crystal; space group; system; measured; functional; result
LuNi; Cmcm, #63; -; -; r²SCAN; K0 94 GPa
InGaS3; Cmc21, #36; -; InGaS3 (P61): band gap 2.73 eV (imaging spectroscopic ellipsometry); DD-RSH-CAM with spin-orbit coupling; computed band gap Eg 3.23 eV
LiGaO2; I-42d, #122; -; "LiGaO2 (Pna21): band gap 5.6 eV (powder, optical band gap); LiGaO2 (orthorhombic, class 2mm, Pna21): density 4.19 g/cm³"; r²SCANh; "computed direct gap Eg^dir 4.88 eV; density ρ 4.24 g cm⁻³; ΔE vs. competing phases 18 meV atom⁻¹"
Na2CaOsH6; R-3, #148; -; -; r²SCAN; maximum zone-center phonon frequency without the nonanalytic correction 2112 cm⁻¹
LiVPO4; Pnma, #62; -; -; r²SCAN+U; net magnetic moment μ 0.00 μB/atom
Cs2KLaF6; I4/m, #87; -; -; HSE; computed direct gap Eg^dir 8.34 eV
rock-salt YSb; -; -; -; r²SCAN+rVV10; density of electronic states g(E) within roughly 0.4 eV on either side of the Fermi level 0.124 states/eV per atom
BaMg2Sb2; P-3m1, #164; +1.6% biaxial strain parallel to (0001), zero out-of-plane strain; -; PBE+D3; "strain energy Es 4.944 meV atom⁻¹; mean in-plane stress σ∥ (positive = tensile) 1.444 GPa"
ordered W0.5Mo0.5O3; P4212, #90; -; -; HSE; computed band gap Eg 1.62 eV
TbZn2; Imma, #74; -; -; GGA-PBE; K0 64 GPa
CaO2; Pnma, #62; -; -; HSE; computed direct gap Eg^dir 5.13 eV
CdSO4; R-3, #148; -; CdSO4 (Pmn21): density 4.691 g/cm³ (293 K); r²SCAN+rVV10; "density ρ 4.67 g cm⁻³; ΔE vs. competing phases 125 meV atom⁻¹; energy of cohesion 4.09 eV/atom"